Simulation summary

formula; space group; case; functional; result; lab value
YMg9Pd3; C2/m; -; DFT-r2SCAN; "E_hull 50 meV atom⁻¹; E_coh 2.82 eV/atom; electronic density of states at the Fermi level N(EF) 0.47 per eV per atom; γ_band 14.4 mJ/(mol K²); ρ_calc 4.02 g/cc"; -
PdBi3; Im-3; -; r2SCAN+rVV10; "E_hull 38 meV atom⁻¹; E_coh 3.15 eV/atom; electronic density of states at the Fermi level N(EF) 0.51 per eV per atom; γ_band 4.76 mJ/(mol K²); ρ_calc 10.26 g/cc; spin-orbit-corrected formation energy per atom -0.085 eV/atom"; -
Y2IrGa2; C2/m; -; DFT-r2SCAN; "E_hull 12 meV atom⁻¹; E_coh 5.07 eV/atom; electronic density of states at the Fermi level N(EF) 0.48 per eV per atom; γ_band 5.70 mJ/(mol K²); ρ_calc 8.02 g/cc; spin-orbit-corrected formation energy per atom -0.860 eV/atom"; -
Sr2Pd3Zn4Ga; P-4m2; -; DFT-r2SCAN; "E_hull 60 meV atom⁻¹; E_coh 2.98 eV/atom; electronic density of states at the Fermi level N(EF) 0.44 per eV per atom; γ_band 10.3 mJ/(mol K²); ρ_calc 6.90 g/cc"; -
HfPd5Si; P4/mmm; -; DFT-r2SCAN; "constant-volume heat capacity at 50 K 48.3 J/(mol K); constant-volume heat capacity at 100 K 110.6 J/(mol K); constant-volume heat capacity at 200 K 152.6 J/(mol K); constant-volume heat capacity at 298 K 163.8 J/(mol K); constant-volume heat capacity at 600 K 171.5 J/(mol K); constant-volume heat capacity at 1000 K 173.6 J/(mol K)"; -
Ba4PdP2; I-42d; -; r2SCAN+rVV10; "phonon contribution to the entropy (T = 50 K) 65.1 J/(mol K); phonon contribution to the entropy (T = 100 K) 149.1 J/(mol K); phonon contribution to the entropy (T = 200 K) 256.9 J/(mol K); phonon contribution to the entropy (T = 298 K) 323.4 J/(mol K); phonon contribution to the entropy (T = 600 K) 443.8 J/(mol K); phonon contribution to the entropy (T = 1000 K) 532.7 J/(mol K)"; -
MgMo4Rh5; P4/mmm; -; DFT-r2SCAN; "E_hull 31 meV atom⁻¹; E_coh 5.37 eV/atom; electronic density of states at the Fermi level N(EF) 0.53 per eV per atom; γ_band 12.5 mJ/(mol K²); ρ_calc 10.53 g/cc"; -
TiTaPdAu; P4mm; -; DFT-r2SCAN; "E_hull 45 meV atom⁻¹; E_coh 5.47 eV/atom; electronic density of states at the Fermi level N(EF) 0.42 per eV per atom; γ_band 4.00 mJ/(mol K²); ρ_calc 13.38 g/cc; spin-orbit-corrected formation energy per atom -0.447 eV/atom"; -
HfZrIr2Co2Cd2; P-4m2; on the lattice of HfZrIr2Co2In2; PBEsol+DMFT; Sommerfeld parameter γ 6.688 mJ/(mol K²); -
CaLaAuSi3; Fmmm; -; DFT-r2SCAN; "E_hull 41 meV atom⁻¹; E_coh 4.67 eV/atom; electronic density of states at the Fermi level N(EF) 0.44 per eV per atom; γ_band 6.24 mJ/(mol K²); ρ_calc 5.78 g/cc; spin-orbit-corrected formation energy per atom -0.776 eV/atom"; -
MoWZr2S8; P3m1; -; PBEsol+DMFT; Sommerfeld parameter γ 4.18 mJ/(mol K²); -
BaCaGa; I4mm; -; DFT-r2SCAN; "E_hull 46 meV atom⁻¹; E_coh 2.65 eV/atom; electronic density of states at the Fermi level N(EF) 0.29 per eV per atom; γ_band 2.07 mJ/(mol K²); ρ_calc 3.77 g/cc"; -
PbTi(BO3)2; R-3; -; r2SCAN+rVV10, harmonic; "upper-to-lower edge frequency ratio of the lowest phonon band gap (r2SCAN, 1 if no gap) 1.16; ZPVE (r²SCAN) 93.6 meV atom⁻¹; phonon entropy at 298 K calculated with r2SCAN 179 J/(mol K)"; -
AuGeTe; P3m1; -; DFT-r2SCAN; "E_hull 113 meV atom⁻¹; E_coh 3.15 eV/atom; electronic density of states at the Fermi level N(EF) 0.38 per eV per atom; γ_band 2.73 mJ/(mol K²); ρ_calc 9.67 g/cc; spin-orbit-corrected formation energy per atom 0.041 eV/atom"; -
Ca2InSi2; Cmmm; -; DFT-r2SCAN; "E_hull 51 meV atom⁻¹; E_coh 3.68 eV/atom; electronic density of states at the Fermi level N(EF) 0.35 per eV per atom; γ_band 4.10 mJ/(mol K²); ρ_calc 3.48 g/cc"; -
Ca2RhPdSn4; Amm2; -; DFT-r2SCAN; "E_hull 1 meV atom⁻¹; E_coh 4.03 eV/atom; electronic density of states at the Fermi level N(EF) 0.38 per eV per atom; γ_band 7.12 mJ/(mol K²); ρ_calc 6.99 g/cc; spin-orbit-corrected formation energy per atom -0.687 eV/atom"; -
ScInTe3; R3m; temperature: 300; self-consistent phonons (a learned potential corrected by r2SCAN+rVV10, on DFT's structure as the potential relaxed it when warm); "vibrational free energy F_vib at T = 300 K (SCPH, r²SCAN-corrected ML potential) -52.5 meV atom⁻¹; vibrational entropy at 300 K from SCPH with an r2SCAN-corrected machine-learning potential 213.5 J/(mol K); dynamical stabilization temperature (SCPH, r2SCAN-corrected potential) 0.0 K; anharmonicity measure σ^A at 300 K without zero-point motion (SCPH, r2SCAN-corrected potential) 0.24"; -
Mn4O7F; Pc; -; r2SCAN+U; "E_hull 49 meV atom⁻¹; electronic density of states at the Fermi level N(EF) 0.06 per eV per atom; γ_band 1.7 mJ/(mol K²); ρ_calc 5.06 g/cc"; -
bismuth oxyselenide (Bi2O2Se); C2/c; -; r2SCAN+rVV10; "phonon contribution to the entropy (T = 50 K) 33.0 J/(mol K); phonon contribution to the entropy (T = 100 K) 75.0 J/(mol K); phonon contribution to the entropy (T = 200 K) 136.5 J/(mol K); phonon contribution to the entropy (T = 298 K) 180.0 J/(mol K); phonon contribution to the entropy (T = 600 K) 262.0 J/(mol K); phonon contribution to the entropy (T = 1000 K) 325.0 J/(mol K)"; Bi2O2Se (I4/mmm): standard entropy 180 J/(mol K) (at 298 K, from decomposition pressures)
Ta3WMo2; P4/mmm; -; DFT-r2SCAN; "E_hull 5 meV atom⁻¹; E_coh 7.35 eV/atom; electronic density of states at the Fermi level N(EF) 0.65 per eV per atom; γ_band 9.18 mJ/(mol K²); ρ_calc 15.24 g/cc; spin-orbit-corrected formation energy per atom -0.173 eV/atom"; -
L12 Ni3Ge; -; element: Ni; r2SCAN, harmonic, at constant volume; CV(298 K) from r2SCAN harmonic phonons 92.4 J/(mol K); -
HfNbAl6; P4/mmm; -; DFT-r2SCAN; "E_hull 13 meV atom⁻¹; E_coh 4.74 eV/atom; electronic density of states at the Fermi level N(EF) 0.22 per eV per atom; γ_band 4.08 mJ/(mol K²); ρ_calc 5.49 g/cc; spin-orbit-corrected formation energy per atom -0.447 eV/atom"; -
Zr4AsP3; R-3m; -; DFT-r2SCAN; "E_hull 65 meV atom⁻¹; E_coh 5.94 eV/atom; electronic density of states at the Fermi level N(EF) 0.43 per eV per atom; γ_band 8.16 mJ/(mol K²); ρ_calc 5.83 g/cc"; -
CaPdSb; P-6m2; -; DFT-r2SCAN; "E_hull 43 meV atom⁻¹; E_coh 3.88 eV/atom; electronic density of states at the Fermi level N(EF) 0.34 per eV per atom; γ_band 2.40 mJ/(mol K²); ρ_calc 6.35 g/cc; spin-orbit-corrected formation energy per atom -0.968 eV/atom"; -
ScPd3Zn2; Cmmm; -; DFT-r2SCAN; "E_hull 15 meV atom⁻¹; E_coh 3.94 eV/atom; electronic density of states at the Fermi level N(EF) 0.26 per eV per atom; γ_band 3.72 mJ/(mol K²); ρ_calc 9.11 g/cc"; -
Ba2Pd3InSb4; P-4m2; -; r2SCAN+rVV10; "E_hull 48 meV atom⁻¹; E_coh 3.96 eV/atom; electronic density of states at the Fermi level N(EF) 0.38 per eV per atom; γ_band 8.9 mJ/(mol K²); ρ_calc 7.81 g/cc; spin-orbit-corrected formation energy per atom -0.799 eV/atom"; -
CaMgSe2; P4/mmm; -; DFT-r2SCAN; "phonon contribution to the entropy (T = 50 K) 16.4 J/(mol K); phonon contribution to the entropy (T = 100 K) 52.4 J/(mol K); phonon contribution to the entropy (T = 200 K) 108.4 J/(mol K); phonon contribution to the entropy (T = 298 K) 145.2 J/(mol K); phonon contribution to the entropy (T = 600 K) 213.2 J/(mol K); phonon contribution to the entropy (T = 1000 K) 263.6 J/(mol K)"; -
YAl2; Fd-3m; -; r2SCAN, harmonic; "upper-to-lower edge frequency ratio of the lowest phonon band gap (r2SCAN, 1 if no gap) 1.07; ZPVE (r²SCAN) 38.9 meV atom⁻¹; phonon entropy at 298 K calculated with r2SCAN 82.2 J/(mol K)"; -
elemental magnesium (Mg); I4/mmm; -; DFT-r2SCAN; "E_hull 27 meV atom⁻¹; E_coh 1.68 eV/atom; electronic density of states at the Fermi level N(EF) 0.39 per eV per atom; γ_band 0.91 mJ/(mol K²); ρ_calc 1.79 g/cc"; "Mg (P63/mmc): Sommerfeld coefficient 1.365 mJ/(mol K²), density 1.738 g/cm³ (near STP); Mg (hexagonal, P63/mmc): cohesive energy 1.51 eV per atom"
Ag4HgGe2S7; Cc; -; DFT-r2SCAN; "phonon contribution to the entropy (T = 50 K) 120 J/(mol K); phonon contribution to the entropy (T = 100 K) 239 J/(mol K); phonon contribution to the entropy (T = 200 K) 419 J/(mol K); phonon contribution to the entropy (T = 298 K) 542 J/(mol K); phonon contribution to the entropy (T = 600 K) 776 J/(mol K); phonon contribution to the entropy (T = 1000 K) 951 J/(mol K)"; -
NaAc2PtO6; P21/c; -; DFT-r2SCAN; "E_hull 0.0 meV atom⁻¹; E_coh 5.49 eV/atom; electronic density of states at the Fermi level N(EF) 0.41 per eV per atom; γ_band 9.8 mJ/(mol K²); ρ_calc 9.10 g/cc; spin-orbit-corrected formation energy per atom -2.415 eV/atom"; -
SrLaIn; Pnma; -; r2SCAN, harmonic, at constant volume; CV(298 K) from r2SCAN harmonic phonons 73.5 J/(mol K); -